{"formula": "BeNi (CsCl type, Pm-3m, 2 atoms per cell)", "source": "measured", "unit cell volume [Å³]": 18}
{"formula": "Mn2GeS4 (Pnma, Z = 4, diffraction)", "source": "measured", "unit cell volume [Å³]": 576}